Simulation summary

Calculations on interstitial H in Ca2Ge (Fm-3m) (in the growth that favours it most) with r2SCAN with HSE06 band edges (remark: further charges may be stable) yield a formation energy with the Fermi level at midgap of 0.58 eV.
Calculations on Ba$_{2}$GeN (No. 62) with r2SCAN+rVV10 yield a shear modulus μ of 21.8 GPa, a Young's modulus E of 55.1 GPa, a Poisson's ratio σ of 0.27, a calculated density of 5.45 g/cm³, a bulk modulus B of 37.4 GPa and a universal elastic anisotropy index of 0.73.
As measured, InN (P63mc) has a volume of 15.39 Å³/atom (diffraction). Calculations on wurtzite indium mononitride with r2SCANh yield a volume of 15.4 A^3/atom.
With r2SCAN, we obtain for HfTiAs (I4/mmm) a volume of 17.2 A^3/atom.
With HSE06, we obtain for InBaSb (No. 8) a computed direct gap E$_{g}$^dir of 0.92 eV, a computed energy gap including spin-orbit interaction of 0.46 eV and a computed lowest direct bandgap including spin-orbit interaction of 0.83 eV.
With r2SCAN + SOC, we obtain for CB electrons in SnIn$_{2}$ZnSb$_{4}$ (No. 121) (remark: The undoped crystal's own electrons and holes change the coefficient by 10 μV/K or more up to 10¹⁹ per cm³ at 600 K and up to 10¹⁹ at 900 K, and the second set's often at heavier doping and lower temperature too. Those values hang on the gap, and on giving electrons and holes the same relaxation time. r2SCAN usually makes a gap too narrow. HSE06 gives these bands a gap of 0.22 eV) a Seebeck coefficient (1e+18 cm⁻³ doping, 900 K) of -96 uV/K, a Seebeck coefficient (1e+19 cm⁻³ doping, 900 K) of -148 uV/K and a Seebeck coefficient (1e+20 cm⁻³ doping, 900 K) of -153 uV/K.
Calculations on the (110) surface of Tb5Tl3 (I4/mcm) (ending in half a plane of Tb over Tb2Tl2) with r2SCAN yield an E$_{vac}$ − E$_{F}$ of 3.31 eV.
With r2SCAN, we obtain for GaZnRhCo (No. 216) a shear modulus μ of 80.0 GPa, a Young's modulus E of 208 GPa, a Poisson's ratio σ of 0.30, a calculated density of 9.66 g/cm³, a bulk modulus B of 171 GPa and a universal elastic anisotropy index of 0.77.
With r2SCAN+rVV10, we obtain for La$_{4}$PTe$_{3}$ (No. 65) an unscreened Drude plasma energy of 2.79 eV, a minimum principal-axis bare plasma energy ħω_p,min of 2.54 eV, an energy of the lowest plasmon mode of 10.47 eV, a fraction of incident sunlight absorbed by an opaque specimen of 60 %, a daylight transmittance of a 10 nm film of 71 % and a spectral extent of optical hyperbolicity of 0.00 eV.
With r2SCAN, we obtain for YZrAl2 (Pmmm) a reflectivity at 450 nm of 50 %, a reflectivity at 550 nm of 50 %, a reflectivity at 633 nm of 53 % and a reflectivity at 650 nm of 53 %.
With r2SCAN, we obtain for ZnCaGe$_{2}$ (No. 164) a calculated density of 4.78 g/cm³, a ΔE vs. competing phases of 105 meV per atom, a cohesive energy per atom of 3.19 eV/atom and a density of states at the Fermi level of 0.26 per eV per atom.
Calculations on BaCa$_{2}$As$_{2}$O$_{8}$ (No. 148) with HSE06 yield a computed direct gap E$_{g}$^dir of 6.10 eV.
Measurements on Cu2Y (Imma) find a volume of 18.07 Å³/atom (diffraction). Calculations on Cu$_{2}$Y (No. 74) with r2SCAN yield a volume of 17.7 A^3/atom.
With r2SCAN, we obtain for Zn$_{3}$Cu$_{4}$MgLa$_{2}$ (No. 115) a g(E$_{F}$) of 0.71 per eV per atom.
Calculations on holes in IrBaNaH$_{6}$ (No. 216) with r2SCAN + SOC (remark: The holes are so heavy that they may hop rather than move in bands, which the calculation assumes) yield a Seebeck coefficient (1e+18 cm⁻³ doping, 600 K) of 827 uV/K, a Seebeck coefficient (1e+19 cm⁻³ doping, 600 K) of 628 uV/K, a Seebeck coefficient (1e+20 cm⁻³ doping, 600 K) of 429 uV/K and a Seebeck coefficient (1e+21 cm⁻³ doping, 600 K) of 227 uV/K.
Calculations on N$_{\mathrm{i}}$ in amorphous Al$_{28.57}$Mg$_{14.29}$O$_{57.14}$ with HSE06 (remark: this method failed its lab check; a learned potential made the glass) yield a standard deviation over sites of the +1/0 transition level above the valence band edge of 0.42 eV, a standard deviation over sites of the 0/-1 transition level above the valence band edge of 0.40 eV, a standard deviation over sites of the -1/-2 transition level above the valence band edge of 0.66 eV, a standard deviation over sites of the -2/-3 transition level above the valence band edge of 0.56 eV, a standard deviation over sites of the +1/-1 transition level above the valence band edge of 0.23 eV and a standard deviation over sites of the 0/-2 transition level above the valence band edge of 0.24 eV.
Calculations on the (001) surface of CsCuHfSe3 (Cmcm) with r2SCAN yield a surface energy σ of 0.38 J/m2.
Calculations on CuGd$_{2}$CsSeS$_{3}$ (No. 63) with r2SCAN+rVV10 yield an EFG V$_{zz}$ (Se) of -4.09 ×10²¹ V/m² and an EFG asymmetry parameter η at the Se site of 0.46.
Calculations on FePSe (P21/c) with r2SCAN yield a bulk modulus B of 147 GPa.
Calculations on SnIrRhSc (No. 119) with r2SCAN yield an EFG V$_{zz}$ (Sc) of -0.87 ×10²¹ V/m², an EFG asymmetry parameter η at the Sc site of 0.00, a magnitude of the Sc quadrupole coupling constant of 4.63 MHz, a highest Sc NQR frequency of 0.993 MHz and an EFG asymmetry parameter η at the Rh site of 0.00.
With r2SCAN, we obtain for Ni$_{6}$MgSi$_{6}$ (No. 191) an average QTAIM charge of Mg of 1.67 e, an average QTAIM charge of Ni of -0.42 e and an average QTAIM charge of Si of 0.14 e.
Calculations on InNaCs$_{2}$Br$_{4}$ (No. 10) (lattice fixed to that of Cs$_{2}$NaInI$_{4}$) with PBEsol yield a lowest zone-center optical phonon frequency (negative if imaginary) of -53.24 1/cm, a mean electronic dielectric constant ε$_{∞}$ of 2.988 and a polarization-averaged long-wavelength refractive index of 1.729.
With r2SCAN+rVV10, we obtain for calcium phosphinate (Ca(H$_{2}$PO$_{2}$)$_{2}$) (No. 15) a computed E$_{g}$ of 6.04 eV.
Calculations on Al$_{5}$Ir$_{2}$NiCo$_{2}$ (No. 2) with r2SCAN yield an a of 6.471 Å, a cell parameter along the b axis of 6.523 Å, a c lattice constant of 6.539 Å, a calculated density of 9.366 g/cm³ and an average nearest-neighbour interatomic distance of 2.481 Å.